{"compound": "Rb2ScAlGe2", "space_group": "#115", "method": "r²SCAN", "density [g/cm³]": 3.68, "energy above competing phases [meV/atom]": -3, "cohesive energy [eV/atom]": 3.24}
{"compound": "TmRhBi", "space_group": "#189", "method": "r²SCAN", "density [g/cm³]": 12.35, "states at Fermi level [per eV per atom]": 0.506}
{"compound": "Sc2ZrCu2Si3", "space_group": "#63", "method": "PBE", "density [g/cm³]": 4.94, "energy above competing phases [meV/atom]": 44, "cohesive energy [eV/atom]": 5.09, "states at Fermi level [per eV per atom]": 0.38}
{"compound": "graphite (C)", "space_group": "#194", "system": "atomically thin sheet, number of layers: 3", "method": "rev-vdW-DF2", "cleavage energy [J/m²]": 0.39}
{"compound": "CdPd3S4", "space_group": "#223", "method": "r²SCAN", "theoretical band gap [eV]": 0.00}
{"compound": "Zr6TcAs2", "space_group": "#189", "method": "PBEsol", "magnetic moment [μB per atom]": 0.00}
{"compound": "Hf2CS MAX phase", "space_group": "#194", "method": "PBE", "shear modulus [GPa]": 123.1, "Young's modulus [GPa]": 299}
{"compound": "Sm6O8(O2)", "space_group": "#12", "method": "r²SCAN", "density [g/cm³]": 7.62, "energy above competing phases [meV/atom]": 41}
{"compound": "CaCO3", "space_group": "P21/m", "method": "r²SCAN", "formation energy [eV per atom]": -2.42, "observed": "CaCO3 (calcite, R-3c): formation enthalpy -2.5018 eV/atom (298 K)"}
{"compound": "HfZrTiN3(010) surface", "space_group": "#44", "system": "d_slab = 6.7 Å", "method": "PBEsol", "mean distance to the nearest neighbour [Å]": 2.142, "distance between the film's outermost nuclei [Å]": 4.608, "shortest distance between two atoms [Å]": 2.023}
{"compound": "Si2GeN4", "space_group": "P21/m", "system": "neutral N vacancy (site 2 of 4), 28-atom cell, from the pure elements", "method": "WC", "remark": "doubtful: it includes the strain energy of another functional's geometry", "formation energy [eV]": 4.39}
{"compound": "Li2CrF5", "space_group": "#12", "method": "r²SCAN+U", "formation energy [eV per atom]": -3.07}
{"compound": "ordered Sc0.5Al0.5N", "space_group": "#115", "system": "+2% equibiaxial strain in (001), other strain components zero", "method": "LDA", "energy relative to the unstrained cell [meV/atom]": 10.77, "mean in-plane stress, positive in tension [GPa]": 6.928}
{"compound": "orthorhombic OsB2", "method": "r²SCAN", "formation energy [eV per atom]": -0.23}
{"compound": "BaIr2(210) surface", "space_group": "#227", "method": "PBE", "surface energy [J/m²]": 0.72}
{"compound": "Ti2Ag", "space_group": "#139", "system": "(001) plane strained biaxially by +1.5%", "method": "EAM (force field)", "energy relative to the unstrained cell [meV/atom]": 1.907, "mean in-plane stress, positive in tension [GPa]": 1.013}
{"compound": "layered alpha-LiAlO2", "method": "PBEsol", "volume [Å³ per atom]": 8.1, "observed": "LiAlO2 (P41212): volume 10.52 Å³/atom (diffraction)"}
{"compound": "CoPd2Te2", "space_group": "#72", "method": "r²SCAN", "density [g/cm³]": 9.55, "cohesive energy [eV/atom]": 3.72, "states at Fermi level [per eV per atom]": 0.39}
{"compound": "LaZn2In2", "space_group": "I4/mmm", "system": "compare: elements", "method": "RPBE", "band gap in RPBE [eV]": 0.00}
{"compound": "B1 TiC", "method": "PBE", "density of states within about 0.2 eV of the Fermi level [states/eV per atom]": 0.151, "mean Fermi velocity [10⁵ m/s]": 5.641, "shear modulus (Hill average) [GPa]": 178.4, "Young's modulus (Hill average) [GPa]": 433.3, "elastic constant C11 [GPa]": 516.4, "elastic constant C12 [GPa]": 121.3, "observed": "shear modulus 186 GPa (single crystal, 298 K, carbon-deficient, C/Ti 0.91), Young's modulus 451 GPa (NaCl type, 298 K), C11 512 GPa (single crystal), C12 113 GPa (NaCl structure)"}
{"compound": "ZnSc2O4 spinel", "method": "r²SCAN", "density [g/cm³]": 4.38, "energy above competing phases [meV/atom]": 41, "cohesive energy [eV/atom]": 6.17}
{"compound": "Nd3CuSnS7", "space_group": "#173", "method": "r²SCAN", "largest coupling of a longitudinal thickness vibration [%]": 21.0, "largest longitudinal piezoelectric strain coefficient [pC/N]": 88.0, "largest longitudinal piezoelectric stress coefficient [C/m²]": 1.38, "largest transverse coefficient e31,f of a clamped film [C/m²]": 1.76, "largest longitudinal piezoelectric voltage coefficient [mV m/N]": 322.0, "largest harvesting figure e31,f²/ε [GPa]": 16.3}
{"compound": "Li2IrAl", "space_group": "Fm-3m", "method": "PBE", "density [g/cm³]": 7.61, "energy above competing phases [meV/atom]": 255, "cohesive energy [eV/atom]": 3.71, "states at Fermi level [per eV per atom]": 0.28}
{"compound": "LaSbS", "space_group": "#129", "method": "r²SCAN+rVV10", "field gradient Vzz at Sb [10²¹ V/m²]": -41.94, "asymmetry η of the gradient at Sb": 0.00, "frequency of ¹²¹Sb's highest NQR line [MHz]": 165.2}
{"compound": "MnVF6", "space_group": "#148", "method": "r²SCAN", "theoretical band gap [eV]": 0.37}
{"compound": "InGaAlN3", "space_group": "#156", "system": "(0001) plane strained biaxially by -2.4%", "method": "PBE", "volume [Å³ per atom]": 12.4}
{"compound": "CaBeGe(001) surface", "space_group": "#129", "method": "r²SCAN", "surface energy [J/m²]": 0.45}
{"compound": "Zr6Co22Al", "space_group": "#225", "method": "r²SCAN", "volume [Å³ per atom]": 13.2}
{"compound": "Li4Ge7O16", "space_group": "#10", "method": "r²SCAN", "magnetic moment [μB per atom]": 0.00}
{"compound": "R-MnO2", "method": "r²SCAN+U", "shear modulus [GPa]": 83, "Young's modulus [GPa]": 210}
{"compound": "WReNi2Ir2", "space_group": "#11", "method": "r²SCAN", "bulk modulus [GPa]": 325}
{"compound": "Li9Al4", "space_group": "#12", "method": "r²SCAN+rVV10", "volume [Å³ per atom]": 16.7, "observed": "volume 17.14 Å³/atom (diffraction)"}